DFT results

BaNiC2O6 (No. 148) | DFT (r2SCAN) | largest atomic moment 1.69 μB | magnetisation 0.00 T | lead of parallel spins over the best other order -4.7 meV per magnetic atom
MgMn3CrO8 (Cm) | r2SCAN+U (remark: the magnetic order is undecided) | largest atomic moment 3.35 μB | magnetisation 0.00 T | lead of parallel spins over the best other order -5 meV per magnetic atom
ordered Na0.5Li0.5EuF3 (No. 148) | r2SCAN+rVV10 | largest atomic moment 6.74 μB | magnetisation 1.29 T | lead of parallel spins over the best other order 2 meV per magnetic atom
ordered CoBr1.5Cl0.5 (No. 156) | r2SCAN+rVV10 | largest atomic moment 2.57 μB | magnetisation 0.00 T | lead of parallel spins over the best other order -7 meV per magnetic atom
Al8CoTi3 (No. 12) | DFT-PBE | largest atomic moment 0.46 μB | magnetisation 0.00 T | size of the spin polarisation at Fermi level 0.0 % | lead of parallel spins over the best other order -4 meV per magnetic atom
Rb2CrMnAs2 (Pccm) | r2SCAN+rVV10 | largest atomic moment 4.02 μB | magnetisation 0.00 T | size of the spin polarisation at Fermi level 0.0 % | lead of parallel spins over the best other order -173 meV per magnetic atom
Co2TiCl7 (P2/c) | r2SCAN+U+rVV10 (remark: the magnetic order is undecided) | largest atomic moment 2.67 μB | magnetisation 0.14 T
Ba2Ge2VO7Cl (No. 100) | r2SCAN+U | largest atomic moment 1.50 μB | magnetisation 0.00 T | lead of parallel spins over the best other order -1.7 meV per magnetic atom
ReTiSr2O6 (No. 125) | DFT (r2SCAN) | largest atomic moment 1.12 μB | magnetisation 0.00 T | lead of parallel spins over the best other order -365 meV per magnetic atom
NiS4 (No. 10) | r2SCAN+rVV10 | largest atomic moment 0.85 μB | magnetisation 0.12 T | size of the spin polarisation at Fermi level 57 % | lead of parallel spins over the best other order 16 meV per magnetic atom
VOsBiNa3O8 (No. 1) | DFT (r2SCAN) | largest atomic moment 1.28 μB | magnetisation 0.00 T | lead of parallel spins over the best other order -13 meV per magnetic atom
IrCaSiO5 (No. 15) | DFT (r2SCAN) | largest atomic moment 0.20 μB | magnetisation 0.00 T | lead of parallel spins over the best other order -10.5 meV per magnetic atom
NiCo3 (No. 194) | DFT (r2SCAN) | largest atomic moment 1.94 μB | magnetisation 1.67 T | size of the spin polarisation at Fermi level 48 % | lead of parallel spins over the best other order 259 meV per magnetic atom
FeScGe (No. 189) | DFT-PBE | largest atomic moment 2.10 μB | magnetisation 0.00 T | size of the spin polarisation at Fermi level 0.0 % | lead of parallel spins over the best other order -28 meV per magnetic atom; vs observed: ordered moment = 0.53 μB (for Fe, at 4 K, by neutron diffraction, on a single crystal)
La2CoFeO6 (R-3) | r2SCAN+rVV10 | largest atomic moment 3.75 μB | magnetisation 0.51 T | lead of parallel spins over the best other order 5 meV per magnetic atom
GdMg8Ru (P4/mmm) | DFT (r2SCAN) (remark: the magnetic order is undecided) | largest atomic moment 7.12 μB | magnetisation 0.00 T | size of the spin polarisation at Fermi level 0.0 % | lead of parallel spins over the best other order -1 meV per magnetic atom
trimanganese tetroxide (No. 65) | DFT (r2SCAN) | largest atomic moment 3.84 μB | magnetisation 0.83 T | size of the spin polarisation at Fermi level 20 % | lead of parallel spins over the best other order -58 meV per magnetic atom; vs observed: Mn3O4 (body-centred tetragonal, I41/amd): saturation magnetisation = 0.274 T (0 K); Mn3O4 (hausmannite, I41/amd): ordered moment = 3.25 μB (for Mn, 4.7 K, octahedral B' site)
Eu3PI3 (No. 9) | r2SCAN+rVV10 | largest atomic moment 6.91 μB | magnetisation 1.05 T | lead of parallel spins over the best other order 3 meV per magnetic atom
Mn2UC (No. 129) | r2SCAN+rVV10 | largest atomic moment 3.33 μB | magnetisation 0.42 T | size of the spin polarisation at Fermi level 18 %
HfMnAs2 (P-3m1) | DFT (r2SCAN) (remark: the magnetic order is undecided) | largest atomic moment 3.98 μB | magnetisation 0.65 T | size of the spin polarisation at Fermi level 3 % | lead of parallel spins over the best other order 2 meV per magnetic atom
MnMg2As2 (No. 164) | r2SCAN+rVV10 | largest atomic moment 4.48 μB | magnetisation 0.00 T | lead of parallel spins over the best other order -15 meV per magnetic atom
VFe3Li2O8 (No. 44) | r2SCAN+U | largest atomic moment 3.81 μB | magnetisation 0.41 T | lead of parallel spins over the best other order -229 meV per magnetic atom
ScCoH4 (Cmcm) | DFT (r2SCAN) | largest atomic moment 1.01 μB | magnetisation 0.00 T | size of the spin polarisation at Fermi level 0.0 % | lead of parallel spins over the best other order -61 meV per magnetic atom
CrLi5F7 (No. 1) | r2SCAN+U (remark: the magnetic order is undecided) | largest atomic moment 3.09 μB | magnetisation 0.37 T | lead of parallel spins over the best other order 0.0 meV per magnetic atom
Mn7Ni4CdF24 (No. 149) | r2SCAN+U | largest atomic moment 4.26 μB | magnetisation 0.70 T | lead of parallel spins over the best other order -24 meV per magnetic atom
AlUSi (No. 191) | DFT (r2SCAN) | largest atomic moment 2.32 μB | magnetisation 0.00 T | size of the spin polarisation at Fermi level 0.0 % | lead of parallel spins over the best other order -18 meV per magnetic atom
MnLiKTe2 (No. 119) | r2SCAN+rVV10 | largest atomic moment 4.29 μB | magnetisation 0.00 T | lead of parallel spins over the best other order -91 meV per magnetic atom
Gd2PBr2 (P3m1) | r2SCAN+rVV10 | largest atomic moment 7.15 μB | magnetisation 0.04 T | size of the spin polarisation at Fermi level 7 % | lead of parallel spins over the best other order -6.7 meV per magnetic atom
PbFeBr4 (C2/m) | r2SCAN+U+rVV10 | largest atomic moment 3.64 μB | magnetisation 0.00 T | lead of parallel spins over the best other order -1 meV per magnetic atom
CrLa2O2I4 (No. 2) | r2SCAN+U | largest atomic moment 3.04 μB | magnetisation 0.00 T | lead of parallel spins over the best other order -3 meV per magnetic atom
Mn5Ge3 (No. 193) | DFT (r2SCAN) | largest atomic moment 3.45 μB | magnetisation 1.60 T | size of the spin polarisation at Fermi level 8 % | lead of parallel spins over the best other order 14 meV per magnetic atom; vs observed: ordered moment = 2.35 μB (hexagonal Mn5Si3-type (D8_8), powder, for Mn, 50 K, vibrating sample magnetometry), saturation magnetisation = 1.24 T
GaFe3As (No. 187) | DFT-PBE | largest atomic moment 2.30 μB | magnetisation 1.05 T | size of the spin polarisation at Fermi level 33 % | lead of parallel spins over the best other order 67.5 meV per magnetic atom